r²SCAN predicts that Zr4NiIr intermetallic (space group I422) has an energy above hull of 18 meV/atom, a cohesive energy of 6.27 eV/atom, a states at Fermi level of 1.20 per eV per atom, an unenhanced Sommerfeld coefficient of 16.98 mJ/(mol K²), a density of 8.86 g/cm³ and a formation energy with spin-orbit coupling of -0.518 eV/atom. r²SCAN predicts that MoNi6Zn intermetallic (space group P4/mmm) has an energy above hull of 0.0 meV/atom, a cohesive energy of 4.48 eV/atom, a states at Fermi level of 0.25 per eV per atom, an unenhanced Sommerfeld coefficient of 4.72 mJ/(mol K²) and a density of 9.48 g/cm³. r²SCAN predicts that UIrGe (uranium iridium germanide) (space group Pnma) has an energy above hull of 0.0 meV/atom, a cohesive energy of 6.25 eV/atom, a states at Fermi level of 0.49 per eV per atom, an unenhanced Sommerfeld coefficient of 3.48 mJ/(mol K²), a density of 14.63 g/cm³ and a formation energy with spin-orbit coupling of -0.790 eV/atom. In experiments on UIrGe (Pnma), the Sommerfeld coefficient is 15.99 mJ/(mol K²) (in the antiferromagnetic state). r2SCAN+rVV10 gives Ba2CuAs2 (barium copper arsenide) (space group C2/m) an energy above hull of 28 meV/atom, a cohesive energy of 3.98 eV/atom, a states at Fermi level of 0.012 per eV per atom, an unenhanced Sommerfeld coefficient of 0.15 mJ/(mol K²) and a density of 5.84 g/cm³. r²SCAN predicts that Tl2BaNp3O12 (space group R-3m) has an energy above hull of 85 meV/atom, a cohesive energy of 5.52 eV/atom, a states at Fermi level of 0.60 per eV per atom, an unenhanced Sommerfeld coefficient of 25.4 mJ/(mol K²), a density of 7.53 g/cm³ and a formation energy with spin-orbit coupling of -2.584 eV/atom. r²SCAN gives AlTi2O5 (aluminum titanium oxide) (space group Cmcm) an energy above hull of 28 meV/atom, a cohesive energy of 6.65 eV/atom, a states at Fermi level of 0.26 per eV per atom, an unenhanced Sommerfeld coefficient of 4.96 mJ/(mol K²) and a density of 3.88 g/cm³. r²SCAN predicts that AlB2-type lutetium diboride (LuB2) has an energy above hull of 0.0 meV/atom, a cohesive energy of 6.34 eV/atom, a states at Fermi level of 0.26 per eV per atom, an unenhanced Sommerfeld coefficient of 1.86 mJ/(mol K²) and a density of 9.79 g/cm³. In experiments on LuB2 (P6/mmm), the density is 9.76 g/cm³ (hexagonal). r²SCAN gives La2Pd12As7 (lanthanum palladium arsenide) (space group P-3) an energy above hull of 0.0 meV/atom, a cohesive energy of 4.37 eV/atom, a states at Fermi level of 0.45 per eV per atom, an unenhanced Sommerfeld coefficient of 22.1 mJ/(mol K²) and a density of 9.45 g/cm³. r²SCAN gives Y8GaSe4S3 (space group R-3m) an energy above hull of 7 meV/atom, a cohesive energy of 5.41 eV/atom, a states at Fermi level of 0.26 per eV per atom, an unenhanced Sommerfeld coefficient of 9.6 mJ/(mol K²) and a density of 5.33 g/cm³. r²SCAN gives MnPd3Ge2 (manganese palladium germanide) (space group Pnma) an energy above hull of 0.0 meV/atom, a cohesive energy of 4.35 eV/atom, a states at Fermi level of 0.29 per eV per atom, an unenhanced Sommerfeld coefficient of 4.02 mJ/(mol K²) and a density of 9.55 g/cm³. r²SCAN gives Zr6ZnGa intermetallic (space group Pm-3) an energy above hull of 46 meV/atom, a cohesive energy of 5.04 eV/atom, a states at Fermi level of 0.38 per eV per atom, an unenhanced Sommerfeld coefficient of 7.12 mJ/(mol K²) and a density of 6.84 g/cm³. r²SCAN gives Mg4IrPdIn2 (space group P-6m2) an energy above hull of 3 meV/atom, a cohesive energy of 3.27 eV/atom, a states at Fermi level of 0.48 per eV per atom, an unenhanced Sommerfeld coefficient of 9.12 mJ/(mol K²), a density of 6.65 g/cm³ and a formation energy with spin-orbit coupling of -0.412 eV/atom.